Simulation summary

Q: What does r2SCAN give for HfMgY$_2$O$_6$ in R3?
A: The volume is 12.7 Å^3/atom.

Q: What does r2SCAN give for Cu2InAlSe4 in I-4?
A: The volume is 23.0 Å^3/atom.

Q: What does r2SCAN give for Cd$_2$MgSb$_2$ in P4$_2$/nmc?
A: The volume is 30.4 Å^3/atom.

Q: What does PBEsol give for YAsTe in P4/nmm (under 3 GPa pressure)?
A: The volume is 23.2 Å^3/atom.

Task: estimate the Stillinger-Weber (force field) result for CdHgSeTe in P3m1 (+1.2% uniaxial strain parallel to [1$\bar{1}$00]).
Answer: volume 31.0 Å^3/atom

Task: estimate the MACE-MPA-0 (machine-learned potential) result for Ag.
Answer: volume 18.0 Å^3/atom
Experimentally, it has a volume of 17.06 Å³/atom (diffraction).

Task: estimate the r2SCAN result for PbBa$_2$S$_3$ in P$\bar{3}$m1.
Answer: volume 30.9 Å^3/atom

Q: What does r2SCAN+U give for Ni4MnO5 in I4/m?
A: The volume is 9.5 Å^3/atom.